Simulation summary

1. NaTiSnP3O12 (R3c, rhombohedral): r²SCAN volume 13.1 Å³/atom
2. Hf2Te5 (P-3m1, trigonal): r²SCAN net magnetic moment 0.00 μB/atom
3. (100) Pb3Ca surface (Pm-3m, cubic), CaPb-terminated, with 2 Pb beneath: r²SCAN work function 3.07 eV
4. AlInAu2Sr (P4/nmm, tetragonal): r²SCAN mean Bader basin volume (Sr) 19.2 Å³, mean Bader basin volume (Au) 31.6 Å³, mean Bader basin volume (In) 23.1 Å³, mean Bader basin volume (Al) 9.0 Å³
5. MnFe3Co4 (R-3m): r²SCAN largest atomic moment 3.34 μB, magnetisation 2.40 T, size of the spin polarisation at Fermi level 69 %, lead of parallel spins over the best other order 173 meV per magnetic atom
6. (010) SnTiO4 surface (Cm, monoclinic), O-terminated, with TiSnO2 beneath, from the bulk band edges: r²SCAN surface ionization energy 7.89 eV
7. InScSb2S6 (R3m, rhombohedral), +1.5% equibiaxial strain in (0001): PBE0 calculated band gap 1.67 eV
8. (101) U2N2Te surface (I4/mmm, tetragonal), t_film = 7.3 Å: HISS largest spin moment on one atom 1.628 μB
9. C22H18O8Zn (C2, monoclinic): r2SCAN+rVV10 electron mass (along b) 1.5 m_e, electron mass (at 21° from [10−1]) 18 m_e
10. Ir8Rh2Fe (C2/m, monoclinic): r²SCAN bulk modulus 334 GPa
11. C21H21OP (R3, rhombohedral): r2SCAN+rVV10 nearest neighbours (C–H) 1.08 Å, nearest neighbours (C–C) 1.39 Å, nearest neighbours (P–O) 1.50 Å
12. V5Fe6Ni (Immm): r²SCAN shear modulus 85.7 GPa, Young's modulus 213 GPa, Poisson ratio 0.24, density 7.22 g/cm³, hydrostatic bulk modulus 136 GPa, universal anisotropy index 0.37
13. LuBa2Si2O2Se4F3 (P4/mmm, tetragonal): PBEsol, at the ground state's structure estimated depth of Ce³⁺'s 5d level below the conduction band 0.79 eV
14. Pt4SrSb6 (C2/c, monoclinic): r²SCAN formation energy -0.70 eV/atom
15. TlHSnF6 (P1, triclinic): PBEsol lowest optical phonon at the zone centre (negative if imaginary) 37.25 cm⁻¹, mean electronic relative permittivity 2.357, long-wavelength refractive index (mean over directions) 1.535
16. Bi2Au2Mg5 (Cmce, orthorhombic): r²SCAN width of hyperbolic range 0.00 eV, mean interband ε2 from 800 to 2500 nm 53
17. KBa4Be4Nb2O18B4ICl2 (P42nm, tetragonal): r²SCAN calculated least direct gap 3.81 eV
18. FrCdP (P4/nmm): r2SCAN+rVV10 shifted to the HSE06 gap calculated onset above band gap 0.13 eV, onset of direct absorption at 10 per μm 2.41 eV, direct absorption at 589 nm 6.3 per μm, efficiency of an ideal solar cell 0.5 μm thick by direct absorption 27.5 %
19. In2RaTe4 (I422, tetragonal): HSE06 calculated band gap 1.58 eV
20. Ti2CaSrN4 (P4mm, tetragonal), 300 K: r²SCAN lattice thermal conductivity (a) 5.5 W/(m K), lattice thermal conductivity (b) 5.5 W/(m K), lattice thermal conductivity (c) 3.4 W/(m K)
21. (110) GaTi3O surface (Cmcm, orthorhombic), t_film = 11.8 Å: LDA calculated band gap 0.00 eV; vs experiment: bulk GaTi3O (Cmcm): band gap = 0 eV (metallic, no gap)
22. Sr2MgMoO6 (I4/m), Mg vacancy: HSE06 (remark: further charges may be stable) transition level above valence band (+4/+2) 1.27 eV, transition level below conduction band (+4/+2) 2.27 eV, transition level below conduction band (+2/-2) 2.12 eV
23. Cd4Rb3F12 (Im-3m, cubic): r²SCAN states at the Fermi level per eV per atom of its element (Cd 4d) 0.38, states at the Fermi level per eV per atom of its element (F 2p) 0.37
24. NbMnSe4 (P2/m, monoclinic): r2SCAN+rVV10 states at the Fermi level per eV per atom of its element (Mn 3d) 0.29, states at the Fermi level per eV per atom of its element (Nb 4d) 0.74, states at the Fermi level per eV per atom of its element (Se 4p) 0.25